Simulation summary

When ScAlO3 [P21/m] is calculated with r2SCAN+D3(BJ), the V/N is 12 Å³/atom. Measurements on ScAlO3 (Pnma) find a volume of 9.30 Å³/atom (293 K, diffraction).
We ran r2SCAN+rVV10 with HSE06 band edges on P3121 AlPO4(10-10) on P3221 SiO2(10-10) and found that its valence-band edge of the film above that of the substrate is 0.0722 eV and its conduction-band edge of the film above that of the substrate is 0.0491 eV.
When SrCa2PbCl8 [P2/m] is calculated with r2SCAN+rVV10, the energy separation ΔE to the next valence band is 0.72 eV.
We ran MACE-MPA-0 (machine-learned potential) on ZnHg2CdTe2S2 [#38] and found that its G_VRH is 14.17 GPa, its Young's modulus (Voigt–Reuss–Hill average) is 38.05 GPa, its highest Γ-point phonon frequency of the simulation cell is 226.4 cm^-1, its mixing energy relative to CdHg2ZnTe4 and CdHg2ZnS4 in the Amm2 structure is 38.42 meV atom⁻¹, its Poisson's ratio (Voigt–Reuss–Hill average) is 0.342 and its longitudinal wave velocity of the polycrystalline aggregate is 3.077 km s⁻¹.
We ran r2SCAN with HSE06 band edges on a nickel atom occupying a copper lattice site (NiCu) in Cu2SiSe3 [#9] (site 4a at 0.01 0.25 0.5, in the growth that favours it most) and found that its defect formation energy of the +1 charge state for E_F at the valence band edge is 0.48 eV, its defect formation energy of the 0 charge state for E_F at the valence band edge is 1.03 eV and its defect formation energy of the -1 charge state for E_F at the valence band edge is 2.31 eV.
When CaIrGaSi [R3m] (on the lattice of CaIrGaAl) is calculated with optB88-vdW, the density of states within about 0.2 eV of the Fermi energy is 0.458 states/eV per atom and the average Fermi velocity is 6.344 10⁵ m/s.
When Ga3In4P7 [#160] is calculated with PET-OMAD-S (machine-learned potential), the frequency of the lowest Γ-point optical mode (negative values denote imaginary frequencies) is 31.93 cm^-1, the direction-averaged lattice contribution to the thermal conductivity at 300 K is 25.96 W/m-K, the in-plane (⊥ c) lattice thermal conductivity at 300 K is 28.61 W/m-K, the c-axis lattice thermal conductivity at 300 K is 20.65 W/m-K and the isotopically pure lattice thermal conductivity κ_pure at 300 K, averaged over x, y and z is 26.42 W/m-K.
We ran LDA on NiPt2 [#139] and found that its density of states within about 0.4 eV of the Fermi energy is 1.584 states/eV per atom, its spin polarization ratio near the Fermi energy is -16.04 %, its highest spin moment of any atom is 0.467 μB and its orbital magnetic moment of the most magnetic element is 0.011 μB.
We ran r2SCAN+U shifted to the HSE06 gap on FeLi4Si2O7 [#9] and found that its absorption threshold for vertical transitions at α = 1 μm⁻¹ is 4.22 eV, its calculated absorption onset relative to the band gap is 0.34 eV, its absorption threshold for vertical transitions at α = 10 μm⁻¹ is 6.69 eV, its absorption coefficient at 589 nm from direct transitions is 0.00 per μm and its maximum theoretical PV efficiency for a 0.5-micrometer-thick absorber (direct absorption only) is 0.0 %.
We ran r2SCAN on InZnZr2 [#123] and found that its average interband contribution to Im(ε) in the 800–2500 nm range is 34.
We ran r2SCAN on Pt2PdB [#74] and found that its Pd 4d PDOS at E_F (states/eV/Pd atom) is 0.42, its Pt 5d PDOS at E_F (states/eV/Pt atom) is 0.57 and its B 2p PDOS at E_F (states/eV/B atom) is 0.25.
We ran r2SCAN on Tc2Ba3O9 [#166] and found that its V/N is 14 Å³/atom.
When Ga vacancy in Ca5Ga6O14 [Cmc21] (site 8b at 0.24 0.1 0.27) is calculated with r2SCAN with HSE06 band edges, the unpaired electron count at charge +3 is 0.00, the unpaired electron count at charge +2 is 1, the unpaired electron count at charge +1 is 0.00, the unpaired electron count at charge 0 is 1, the unpaired electron count at charge -1 is 0.00 and the unpaired electron count at charge -2 is 1.
When Na2TiF6 (sodium hexafluorotitanate) [#150] is calculated with r2SCAN, the Kurtz–Perry effective second-harmonic generation coefficient d_KP is 0.01 pm/V, the largest nonlinear optical coefficient d with fundamental and second harmonic polarised in the same direction is 0.02 pm/V and the Miller coefficient is 0.010 pm/V.
When cubic VCaO3 [#221] is calculated with r2SCAN, the density of states within about 0.2 eV of the Fermi energy is 0.298 states/eV per atom, the spin polarization ratio near the Fermi energy is 78.94 % and the highest spin moment of any atom is 0.980 μB.
We ran r2SCAN on brannerite-type cadmium metavanadate and found that its elongation of the Wulff shape is 1.04, its flatness of the equilibrium crystal habit is 1.289, its proportion of the equilibrium particle surface occupied by the dominant facet type is 34 %, its average surface energy of the equilibrium crystal shape is 0.64 J m⁻², its E_f of a 5 nm nanoparticle is -2.237 eV atom⁻¹ and its equilibrium crystal shape (ECS) sphericity Ψ is 0.89.
When PdGeTe3 [C2/m] is calculated with LDA (remark: doubtful: it includes the strain energy of another functional's geometry), the formation energy is -0.1 eV atom⁻¹.
We ran r2SCAN on HfNp2UN4 [#10] and found that its average Bader charge of U is 1.89 e, its average Bader charge of Np is 1.54 e, its average Bader charge of Hf is 2.15 e and its average Bader charge of N is -1.78 e.
We ran r2SCAN on the 99Ru Mössbauer spectrum of Y5Ru4Si14 [P21/c] and found that its mean isomer shift δ with respect to metallic ruthenium is -0.21 mm/s.
We ran r2SCAN on AuAg3F8 (0 0 1) [#21] (top layer half a layer of AgF2, then Ag) and found that its work function φ is 6.9 eV.
When Hf5C2 [#166] (compare: mixture) is calculated with BEEF-vdW, the formation energy calculated with the BEEF-vdW functional is -0.535 eV atom⁻¹, the σ(ΔE_f) over the BEEF-vdW ensemble is 0.117 eV atom⁻¹, the spread in the energy relative to the mixture of competing phases is 6 meV atom⁻¹ and the fraction of ensemble samples in which its formation from the competing phases is energetically favourable is 0.00 %.
When CdAg2SiSe3Te [#8] (+3% biaxial strain in the (100) plane, other dimensions held) is calculated with PBEsol, the frequency of the lowest Γ-point optical mode (negative values denote imaginary frequencies) is 31.16 cm^-1.
When SnBi2S4 [#166] is calculated with r2SCAN, the crystal density is 5.94 g/cc, the E_hull (compound itself excluded from the hull) is 45 meV atom⁻¹ and the cohesive energy E_c is 3.21 eV atom⁻¹.
We ran r2SCAN with spin–orbit coupling on C10H16ClNO4 [#11] and found that its spin splitting of the valence band is 0.00 meV, its linear spin-splitting coefficient for holes is 0.00 eV Å, its spin-orbit-induced spin splitting in the conduction band is 0.00 meV and its conduction-band spin-splitting coefficient α is 0.00 eV Å.